Simulation summary

r²SCAN run on RhNiCr2 (P4/mmm, No. 123) finished: C11 = 240 GPa, C12 = 128 GPa, C13 = 127 GPa, C33 = 288 GPa, C44 = 151 GPa, C66 = 147 GPa
r2SCAN+rVV10 run on haydeeite (Cu3MgO6H6Cl2) finished: phonon free energy at 50 K = 145 meV/atom, phonon free energy at 100 K = 143 meV/atom, phonon free energy at 200 K = 135 meV/atom, phonon free energy at 298 K = 122 meV/atom, phonon free energy at 600 K = 50 meV/atom, phonon free energy at 1000 K = -92 meV/atom
r2SCAN+rVV10 run on C4H14F6N2O6P2U2 (P21/c, No. 14) finished: VBM offset between the two spin channels = 2.79 eV, energy of the other spin channel's band edge above the conduction band minimum = 1.02 eV
r2SCAN+rVV10 run on Ag3TeS3Br (R3m, No. 160) finished: electric field gradient Vzz at Ag = 5.07 ×10²¹ V/m², (Vxx − Vyy)/Vzz at the Ag site = 0.65, electric field gradient Vzz at Te = -32.9 ×10²¹ V/m², (Vxx − Vyy)/Vzz at the Te site = 0.00, electric field gradient Vzz at S = 18.3 ×10²¹ V/m², (Vxx − Vyy)/Vzz at the S site = 0.52
optB88-vdW run on Al4GaBP6 (Cm, No. 8), +3% uniaxial deformation along [010] finished: calculated bandgap = 1.08 eV
r²SCAN run on CuLa2BaS5 (I4/mcm, No. 140) finished: La NQCC (absolute value) = 22.6 MHz, highest La NQR frequency = 4.75 MHz, electric field gradient Vzz at Cu = 2.31 ×10²¹ V/m², (Vxx − Vyy)/Vzz at the Cu site = 0.00, Cu NQCC (absolute value) = 12.3 MHz, highest Cu NQR frequency = 6.13 MHz
r²SCAN run on IrHfInO6 (P42nm, No. 102) finished: bulk modulus B0 = 218 GPa
r2SCAN with spin–orbit coupling run on Ag2Ba2F7 (C2/m, No. 12) finished: local orbital moment on Ag with [−0.57 0 1] as the spin quantisation axis = 0.035 μ_B, Ag orbital moment for magnetization along the b axis = 0.045 μ_B
r2SCAN with spin–orbit coupling run on CuAu-ordered AlInAs2, mobile electrons finished: 300 K Seebeck coefficient when doped to 1e+18 carriers per cubic centimeter = -201 μV K⁻¹, 300 K Seebeck coefficient when doped to 1e+19 carriers per cubic centimeter = -67 μV K⁻¹, 300 K Seebeck coefficient when doped to 1e+20 carriers per cubic centimeter = -47 μV K⁻¹
r2SCAN+rVV10 shifted to the HSE06 gap run on C10H16O10Zn (P-1) finished: static refractive index n(0) = 1.68, high-frequency relative permittivity = 2.82, n at 589 nm = 1.71, optical birefringence (λ → ∞) = 0.281, birefringence at 589 nm = 0.308, νd = 30
r²SCAN run on Ni13Er4C4 (Cmmm, No. 65) finished: C11 = 296 GPa, C12 = 143 GPa, C13 = 105 GPa, C22 = 277 GPa, C23 = 116 GPa, C33 = 291 GPa
r²SCAN run on Rh2CrSi (I4/mmm) finished: ρλ product along the least favorable axis = 30.0 ×10⁻¹⁶ Ω m²
r²SCAN run on NbV8Al2 (C2/m) finished: avg. Bader vol. (Nb) = 17.5 Å^3, avg. Bader vol. (V) = 13.7 Å^3, avg. Bader vol. (Al) = 15.4 Å^3
GGA-PBEsol run on Al2Hf3B4 (R32, No. 155), -1.6% uniaxial deformation along [1-100] finished: lowest ω_opt(Γ) (< 0 if imaginary) = 114.9 cm-1
r²SCAN run on Nd4Na5Si4O16F (I-4, No. 82), calculated at 300 K finished: force from third-order IFCs as % of that from second-order IFCs at classical thermal displacements = 15, percentage share of four-phonon interactions in the scattering of heat-conducting phonons = 24, 100 × κC/(κP + κC) = 54
MACE-MPA-0 (machine-learned potential) run on Nb4N2PAs (P-6m2, No. 187) finished: lowest ω_opt(Γ) (< 0 if imaginary) = 99.78 cm-1
HSE run on MoO3-II, point defect H_i finished: E_ZPL (hole capture, initial charge 0) = 2.41 eV, lattice reorganization energy λ (h⁺ capture, initial q = 0) = 0.76 eV, free-to-bound emission peak (radiative hole capture, initial q = 0) = 1.65 eV, emission FWHM at 300 K for hole capture in charge state 0 = 0.61 eV
r2SCAN+rVV10 run on monoclinic EuI2 finished: energy above the ground-state hull = 0.0 meV/atom, cohesive energy of the solid = 3.62 eV atom⁻¹, crystallographic density Dx = 5.64 g/cc, formation energy E_f calculated with spin–orbit coupling (SOC) = -1.828 eV atom⁻¹ [measured: density 5.5 g/cm³ (monoclinic, 298 K), formation enthalpy -574.6 kJ/mol (298 K, Knudsen effusion)]
LAK run on fct PtCo, +2.4% [110] uniaxial strain, lateral dimensions fixed finished: calculated bandgap = 0.00 eV [measured: unstrained PtCo (phase not stated): band gap 0 eV (metallic, no gap)]
HSE run on CrAg2CaF8 (P2/m, No. 10) finished: calculated bandgap = 0.64 eV
GGA-PBEsol run on FrPtF6 (R-3m), +2% biaxial strain in the (0001) plane, other dimensions held (remark: without LO-TO splitting) finished: highest Γ-point phonon frequency = 623 cm-1
r²SCAN run on Th6AsSe2S3 (C2/m, No. 12) finished: N(EF) = 0.58 per eV per atom
GGA-PBEsol run on VS (Pnma) finished: lattice parameter a = 5.769 Å, b = 3.150 Å, c = 5.717 Å, crystallographic density Dx = 5.306 g/cc, mean nearest-neighbour distance = 2.304 Å [measured: a = 5.854, b = 3.31, c = 5.825 Å (diffraction, on the paper's own axes); VS (phase not stated): density 4.89 g/cm³]
MACE-MPA-0 (machine-learned potential) run on BAl3P3As (Pm) finished: Debye temperature ΘD from the average sound velocity = 448.8 K
BEEF-vdW run on PbCdSn2Se4 (P2/m), +1.6% biaxial strain in the (001) plane, other dimensions held finished: lowest ω_opt(Γ) (< 0 if imaginary) = -46.59 cm-1
revTPSS run on SnCa4GeS6 (C2/m, No. 12) (remark: doubtful: it includes the strain energy of another functional's geometry) finished: formation enthalpy = -1.61 eV atom⁻¹
r²SCAN run on Ru3Ni3Ta2 (Pmmm, No. 47) (remark: metallic, and in good metals electrons carry most of the heat) finished: B/G ratio = 2.08, longitudinal wave speed cL = 5.78 km/s, transverse acoustic velocity = 3.13 km/s, mean sound speed = 3.49 km/s, θD = 439 K, amorphous limit of the lattice thermal conductivity = 1.2 W/(m K)
r2SCAN with HSE06 band edges run on GaKH4 (Pnma, No. 62), point defect V_H, 8d (0.08, 0.02, 0.82), μi fixed by the compound's decomposition products (remark: further charges may be stable) finished: formation energy (charge +1, Fermi level at VBM) = -2.69 eV, formation energy (charge 0, Fermi level at VBM) = 1.18 eV, formation energy (charge -1, Fermi level at VBM) = 5.47 eV
GGA-PBEsol run on AlV3 (P4/mmm, No. 123) finished: (ρλ)_ab = 9.660 10⁻¹⁶ Ω m², ρ × λ parallel to the c axis = 20.18 10⁻¹⁶ Ω m²
r²SCAN run on InN3O9 (Cc, No. 9) finished: N–O nearest-neighbor distance = 1.21 Å, In–O nearest-neighbor distance = 2.18 Å
r2SCAN+rVV10 run on ErN3O9 (P21/c, No. 14) finished: mean atomic volume = 11.9 Å^3/atom
r²SCAN run on CaBa4Sb3O12 (Im-3m, No. 229) finished: calculated bandgap = 0.00 eV